{"compound": "YScFe₄B₄", "space_group": "P4/mmm, tetragonal", "method": "r²SCAN", "field gradient Vzz (Fe) [×10²¹ V/m²]": 0.53, "field gradient's asymmetry (Fe)": 0.70}
{"compound": "Sr₃Al₂O₆", "space_group": "I4/mmm, tetragonal", "system": "biaxial ε∥ = +0.8%, (001) plane", "method": "r²SCAN", "strain normal to the (001) plane [%]": -0.413}
{"compound": "CeVI₆", "space_group": "P3̄1m, trigonal", "method": "HSE06", "calculated band gap [eV]": 0.6}
{"compound": "zinc-blende AlAs", "space_group": "F4̄3m, cubic", "system": "Al vacancy paired with a Be-on-Al substitution", "method": "HSE06", "remark": "the host may rearrange around Be_Al–v_Al(0); Be_Al–v_Al can rearrange into a lower defect", "net spin moment (charge 0) [μB]": 0}
{"compound": "Ni₃Zn₂Al", "space_group": "P3̄m1, trigonal", "method": "r²SCAN", "plasma frequency [eV]": 6.45, "rms Fermi velocity [×10⁵ m/s]": 5.86, "resistivity times mean free path [×10⁻¹⁶ Ω m²]": 7.29, "lowest plasma frequency [eV]": 6.30, "highest plasma frequency [eV]": 6.53, "resistivity times mean free path along best axis [×10⁻¹⁶ Ω m²]": 7.10}
{"compound": "coesite (SiO₂)", "system": "Bi-on-Si substitution (site 2 of 2), 1 out of 8", "method": "PBEsol", "substitution energy [eV]": 7.3}
{"compound": "Ba₄SeTe₃", "space_group": "Pmmm, orthorhombic", "method": "r²SCAN", "density [g/cm³]": 4.969, "mean distance to the nearest neighbour [Å]": 3.443, "lattice constant a [Å]": 4.913, "lattice constant b [Å]": 6.976, "lattice constant c [Å]": 9.859, "mean distance from the Ba site to its 6 nearest neighbours [Å]": 3.483}
{"compound": "Ta₂Si", "space_group": "I4/mcm, tetragonal", "system": "Au-on-Si substitution, 1 out of 8", "method": "HSE06", "remark": "doubtful: it includes the strain energy of another functional's geometry", "substitution energy [eV]": 2.2}
{"compound": "amorphous C63H22Si9N6 at 2.760 g/cm³", "method": "r²SCAN+rVV10", "remark": "a learned potential made the glass; the glass is under strong stress; this method failed its lab check; its conductivities tend to be low", "Allen-Feldman thermal conductivity (600 K) [W/(m K)]": 2.04}
{"compound": "CsKGeSe3", "space_group": "C2/m", "method": "r²SCAN+rVV10", "energy of formation [eV/atom]": -1.0}
{"compound": "C₁₀H₁₄N₄S₂", "space_group": "P2₁/c, monoclinic", "method": "r²SCAN+rVV10", "hole mass (at 5° from [10−1]) [m_e]": 1.3, "hole mass (at 23° from the normal to the bc plane) [m_e]": 3.3, "hole mass (along b) [m_e]": 18}
{"compound": "MnFeF6", "space_group": "C2/c", "method": "r²SCAN+U", "energy above competing phases [meV/atom]": 16}
{"compound": "Fe₁₄CoGe (111)", "space_group": "Cmmm, orthorhombic", "system": "Fe₇Ge termination above Fe₇Co", "method": "r²SCAN", "work function [eV]": 4.7}
{"compound": "Rb₄Ga₂S₅", "space_group": "P1̄, triclinic", "method": "r²SCAN+rVV10", "band centre from the valence band top (filled shells, S 3p) [eV]": -1.33}
{"compound": "Hf₃TiCr₂Si₄", "space_group": "Amm2, orthorhombic", "system": "+2% [100] uniaxial strain", "method": "r²SCAN", "lattice constant a [Å]": 3.829, "lattice constant b [Å]": 9.113, "lattice constant c [Å]": 8.938, "density [g/cm³]": 8.516, "mean distance to the nearest neighbour [Å]": 2.485, "shortest distance from Ti to its first shell of neighbours [Å]": 2.540}
{"compound": "Ca₃SnTe₄", "space_group": "Pm3̄m, cubic", "method": "PET-OMAD-S (machine-learned potential)", "remark": "doubtful: the cell and its end members may not have kept one structure", "energy of mixing from SnTe and CaTe in the Fm-3m structure [meV/atom]": 3.880}
{"compound": "SrGeF₄", "space_group": "P4/nmm, tetragonal", "method": "r²SCAN+rVV10", "electron density of states mass [m_e]": 2.2, "effective density of conduction states at 300 K [per cm³]": 8e+19, "distance to the next conduction band [eV]": 0.00, "hole mass [m_e]": 3.5, "hole density of states mass [m_e]": 12, "effective density of valence states at 300 K [per cm³]": 1.1e+21}
{"compound": "BaWO₄-II", "system": "T/K = 300", "method": "r²SCAN", "lattice thermal conductivity within one 100 nm grain (a) [W/(m K)]": 1.1, "lattice thermal conductivity within one 100 nm grain (b) [W/(m K)]": 1.3, "lattice thermal conductivity within one 100 nm grain (c) [W/(m K)]": 0.86}
{"compound": "wurtzite InAs", "space_group": "P63mc", "method": "PBEsol", "shear modulus (Hill average) [GPa]": 25.42, "Young's modulus (Hill average) [GPa]": 66.14, "elastic constant C11 [GPa]": 92.14, "elastic constant C12 [GPa]": 41.77, "elastic constant C13 [GPa]": 30.79, "elastic constant C33 [GPa]": 107.7, "measured": "InAs (F-43m): shear modulus 30.5 GPa (isotropic average), Young's modulus 76 GPa (polycrystal)"}
{"compound": "MgMnCm₂O₆", "space_group": "P2₁/c, monoclinic", "method": "r²SCAN+U", "calculated least direct gap [eV]": 2.36, "calculated band gap with spin-orbit coupling [eV]": 1.81}
{"compound": "Y₂Pt₅Si₂", "space_group": "P4/mmm, tetragonal", "method": "r²SCAN", "shear modulus [GPa]": 58.1, "Young's modulus [GPa]": 156, "Poisson ratio": 0.34, "density [g/cm³]": 13, "hydrostatic bulk modulus [GPa]": 166, "universal anisotropy index": 0.67}
{"compound": "K₂Y₂ZrSe₆", "space_group": "C2/m, monoclinic", "method": "r²SCAN + spin-orbit coupling", "r2SCAN gap with the coupling [eV]": 1.63}
{"compound": "Bi₃GaO₆", "space_group": "Cmc2₁, orthorhombic", "method": "r²SCAN", "largest electrons' part of the Pockels coefficient [pm/V]": 0.81}
{"compound": "Ca₂SbAt", "space_group": "R3̄m, rhombohedral", "system": "neutral At vacancy, simulation box of 28 atoms", "method": "mBEEF", "net spin moment of the cell [μB]": 1, "largest spin moment on one atom [μB]": 0.015}
{"compound": "Rb₂MgCl₂Br₂", "space_group": "I4/mmm, tetragonal", "method": "optPBE-vdW", "energy of formation [eV/atom]": -2.1}
{"compound": "ilmenite-type ZnTiO₃", "space_group": "R3̄, rhombohedral", "system": "p-type carriers", "method": "HSE06 + spin-orbit coupling", "Seebeck coefficient at 300 K (doping 1e+18 per cm³) [μV/K]": 734, "Seebeck coefficient at 300 K (doping 1e+19 per cm³) [μV/K]": 536, "Seebeck coefficient at 300 K (doping 1e+20 per cm³) [μV/K]": 341, "Seebeck coefficient at 300 K (doping 1e+21 per cm³) [μV/K]": 166}
{"compound": "double perovskite Ba₂CoWO₆", "method": "r²SCAN+U", "volume [Å³/atom]": 13, "measured": "volume 13.30 Å³/atom (diffraction)"}
{"compound": "Sr3Ag2Mg2P4", "space_group": "P-3m1", "method": "optB88-vdW", "hole mass (harmonic mean over directions) [m_e]": 0.138}
{"compound": "C40 TaSi₂", "method": "r²SCAN+rVV10", "net moment [μB/atom]": 0.0}
{"compound": "Si0.96875Ge0.03125/Si0.625Ge0.375 on Si(001)", "method": "HSE06 + spin-orbit coupling", "electron barrier from the first layer into the second [eV]": 0.118, "hole barrier from the first layer into the second [eV]": -0.359, "calculated first layer's gap [eV]": 1.10, "calculated second layer's gap [eV]": 0.856}
{"compound": "Ge₃SbO₈", "space_group": "Immm, orthorhombic", "method": "G0W0@r²SCAN", "narrowing of the bands at the Fermi level by G0W0 from r2SCAN [%]": -6, "occupied bandwidth by G0W0 from r2SCAN [eV]": 3.07, "quasiparticle weight Z at the Fermi level by G0W0 from r2SCAN": 0.62}
{"compound": "MgRuSn", "space_group": "P4/nmm", "method": "r²SCAN", "bulk modulus [GPa]": 81}